DFT results

Crystal & Space group & System & observed & Method & Remark & Result \\
\hline
Mg2Ga & P-62m & - & - & r2SCAN & - & calculated band gap 0.00 eV \\
EuTiO3Cl & C2/m & at 300 K & - & r2SCAN & - & median velocity of phonons carrying heat along the worst-conducting direction 1.4 km/s; τ_median of heat carriers along the axis of smallest κ 10 ps \\
BaY4Si3O13 & P63, no. 173 & - & - & r2SCAN & - & modulus of hydrostatic compression 136 GPa \\
PbFeO(BO3) & Pnma, no. 62 & - & - & BLYP & - & calculated minimum direct energy gap 0.46 eV \\
cubic STO & Pm-3m, no. 221 & - & band gap 3.1 eV (powder, diffuse reflectance) & HSE06 & - & calculated band gap 3.34 eV \\
gallium germanide GaGe5 & P-3m1, no. 164 & - & - & HSE12 & - & calculated band gap 0.00 eV \\
Cd2Ge2As3P & C2 & - & - & r²SCAN+rVV10 & - & high-frequency edge of the phonon DOS 369 cm-1; frequency of the uppermost LO branch as q → 0 369 cm-1; phonon band center 175 cm-1; ΘD from the first moment of the phonon DOS 336 K; largest phonon DOS gap 43 cm-1; zero-point vibrational energy 32.5 meV per atom \\
CaHf4S8 & R-3m & - & - & r2SCAN & - & bulk modulus B 48 GPa \\
cesium yttrium scandium iodide CsYScI6 & C2, no. 5 & - & - & HSE06 & - & maximum absolute site-projected moment within Sc spheres 0.59 μB \\
R-3m Bi2Te3(0001) on R-3m KPrO2(10-14), fit 2 & - & - & - & r²SCAN+rVV10 & - & work of separation 0.352 J m⁻²; minimum distance across the interface d_min 3.03 Å; interface dipole barrier 0.878 eV \\
Al4As3Sb & R3m & +2% uniaxial strain along [0001] & - & N12 & - & conduction-band effective mass 0.33 m_e \\
manganese gallium nitride Mn7GaN2 & P4/mmm, no. 123 & - & - & r2SCAN & metallic, and in good metals electrons carry most of the heat & bulk modulus divided by modulus of rigidity 1.53; longitudinal speed of sound 5.92 km/s; shear sound velocity 3.50 km/s; average acoustic velocity 3.88 km/s; θD 498 K; minimum phonon thermal conductivity 1.3 W m-1 K-1 \\
yttrium nickel chromium oxide Y4NiCr3O12 & P-1, no. 2 & - & - & r²SCAN+U & - & site-projected magnetic moment of Ni 1.65 μB \\
AlAsSiS & P3m1, no. 156 & -0.5% biaxial strain in the (0001) plane & - & rev-vdW-DF2 & - & lowest photon energy hν with α ≥ 10 μm⁻¹ 2.466 eV; 589 nm reflectivity 32.52 %; optical constant n at 589 nm 3.640; imaginary refractive index (589 nm) 0.217; optical constant n at 193 nm 1.591; imaginary refractive index (193 nm) 2.977 \\
Sc2Mo2Ge2C & C2/m, no. 12 & - & - & r2SCAN & - & avg. Bader charge (Sc) 1.62 e; avg. Bader charge (Mo) 0.32 e; avg. Bader charge (Ge) -1.04 e; avg. Bader charge (C) -1.80 e \\
BaTi5O11 (barium pentatitanate) & P21/c, no. 14 & substitutional C impurity at the O site, site 4e at 0.21 0.57 0.67 & - & r²SCAN with HSE06 band edges & further charges may be stable & zero-phonon line energy E_ZPL for capture of a hole by the defect with charge -2 3.21 eV; lattice relaxation energy for hole capture by the -2 charge state 0.79 eV; average vibrational quantum for hole capture by a center of charge -2 73 meV; lower bound on the Huang–Rhys factor S for hole capture in charge state -2 10.8; classical nonradiative hole-trapping barrier (defect charge -2 before capture) 1.84 eV; emission peak energy for radiative hole capture in charge state -2 2.42 eV \\
Cs3HSe2O8 & C2/m & - & - & r2SCAN & - & calculated density 4.16 g/cm^3; formation energy ΔEcp relative to the most competing phases -5 meV per atom; cohesive energy 3.68 eV atom⁻¹ \\
europium copper antimonide EuCuSb & P63/mmc, no. 194 & - & - & r2SCAN & - & principal EFG component Vzz at the Eu site -1.42 ×10²¹ V/m²; Eu-site field-gradient asymmetry parameter 0.00; absolute value of eQV_zz/h at the europium nucleus 31.1 MHz; highest Eu NQR frequency 9.32 MHz; principal EFG component Vzz at the Cu site 6.70 ×10²¹ V/m²; Cu-site field-gradient asymmetry parameter 0.00 \\
Zr2TaNb5Se12 & P1 & - & - & r²SCAN+rVV10 & - & calculated band gap 0.64 eV \\
1T-NbTe2 & P-3m1 & +2.25% uniaxial strain along [11-20] & - & vdW-DF-C09 & - & min. optical phonon freq. at Γ (imag. as negative) 112.3 cm-1 \\
silver magnesium gallium fluoride AgMgGaF6 & P-31c, no. 163 & p-type transport & - & HSE06 with spin–orbit coupling & The holes are so heavy that they may hop rather than move in bands, which the calculation assumes & 900 K Seebeck coefficient when doped to 1e+18 carriers per cubic centimeter 867 μV/K; 900 K Seebeck coefficient when doped to 1e+19 carriers per cubic centimeter 668 μV/K; 900 K Seebeck coefficient when doped to 1e+20 carriers per cubic centimeter 470 μV/K; 900 K Seebeck coefficient when doped to 1e+21 carriers per cubic centimeter 270 μV/K \\
Cs2GaH3P4O14 & P21/c, no. 14 & - & - & r²SCAN with spin–orbit coupling & - & valence-band spin splitting Δv 0.00 meV; k-linear spin-splitting coefficient of the valence band 0.00 eV Å; magnitude of the conduction-band spin splitting 0.00 meV; spin-splitting parameter α of the conduction band 0.00 eV Å \\
neodymium ytterbium sulfide NdYb3S6 & P21/m, no. 11 & at 300 K & - & r²SCAN+rVV10 & metallic, and in good metals electrons carry most of the heat; the lattice part leaves out scattering by electrons, so may be too high & lattice thermal conductivity 3.4 W m-1 K-1; isotopically pure lattice thermal conductivity 3.4 W m-1 K-1; lattice thermal conductivity κL for 100 nm grains 2.3 W m-1 K-1; phonon thermal diffusivity 2.0 mm²/s; CV/V 1.70 MJ/(m³ K); specific-heat-weighted anharmonic phonon linewidth in percent of frequency 1.3 \\
Al6N3As2Sb & Cm, no. 8 & on the lattice of Ga6N3As2Sb & - & r2SCAN & - & mean nearest-neighbor separation 2.079 Å; average first-shell bond length around the Al site 2.023 Å \\
Ruddlesden–Popper NaPrTiO4 & - & - & - & r2SCAN & - & m*_DOS (electrons) 2.4 m_e; effective conduction band density of states (300 K) 9.2e+19 cm^-3; energy of the next conduction band above the lowest one 0.00 eV \\
gadolinium tungsten oxide Gd2W2O9 & P-1, no. 2 & - & - & r2SCAN & - & conduction-band effective mass 5.00 m_e \\
ordered Mg0.5Cd0.5O & R-3m, no. 166 & n-type carriers & - & HSE06 with spin–orbit coupling & - & 600 K Seebeck coefficient when doped to 1e+18 carriers per cubic centimeter -412 μV/K; 600 K Seebeck coefficient when doped to 1e+19 carriers per cubic centimeter -221 μV/K; 600 K Seebeck coefficient when doped to 1e+20 carriers per cubic centimeter -75 μV/K \\
rubidium cadmium chloride Rb4CdCl6 & R-3c, no. 167 & - & - & r²SCAN+rVV10 & - & conduction-band effective mass 0.51 m_e \\
ordered ZnTe0.125Se0.875 & F-43m, no. 216 & - & - & r2SCAN & - & calculated band gap 1.60 eV \\
SrRhAtO6 & P312 & - & - & r²SCAN shifted to the HSE06 gap & - & threshold energy for direct absorption of 10 per micrometer 1.66 eV; theoretical maximum power conversion efficiency of a 0.5 μm thick solar cell from direct absorption 23.8 % \\
scandium tungsten oxide Sc6WO12 & R-3, no. 148 & substitutional C impurity at the O site, site 18f at 0.02 0.18 0.88, in the growth that favours it most & - & r²SCAN with HSE06 band edges & further charges may be stable & charge-state +4 formation energy (EF at the VB maximum) -6.45 eV; charge-state +3 formation energy (EF at the VB maximum) -3.54 eV; charge-state +1 formation energy (EF at the VB maximum) 1.97 eV; charge-state 0 formation energy (EF at the VB maximum) 4.44 eV; charge-state -1 formation energy (EF at the VB maximum) 7.90 eV \\
sodium manganese chloride Na2Mn3Cl8 & R-3m, no. 166 & - & - & r²SCAN+U & - & bulk modulus B 27 GPa \\